DFT results

r2SCAN+rVV10 predicts that RbPoS3 (space group #2) has an atomic volume of 29.4 Å³ per atom.
DFT-HSE06 gives AlB2P2As (space group #44) an atomic volume of 14.9 Å³ per atom.
DFT-r2SCAN predicts that CaBe2Ge2-type ThCo2P2 has an atomic volume of 14.7 Å³ per atom.
DFT-r2SCAN gives TiTa8 (space group #139) an atomic volume of 17.9 Å³ per atom.
DFT-r2SCAN gives CaIr2BP (space group #107) an atomic volume of 15.5 Å³ per atom.
DFT-r2SCAN gives a random substitutional alloy of Cu2CdSnSe0.417S3.583 (space group #121) an atomic volume of 21.5 Å³ per atom.
r2SCAN+rVV10 predicts that ordered Ba2NI0.5Br0.5 (space group #166) has an atomic volume of 30.0 Å³ per atom.
Experiment gives ScPt3 (Pm-3m) a volume of 15.45 Å³/atom (diffraction). DFT-r2SCAN gives ScPt3 (space group #194) an atomic volume of 15.8 Å³ per atom.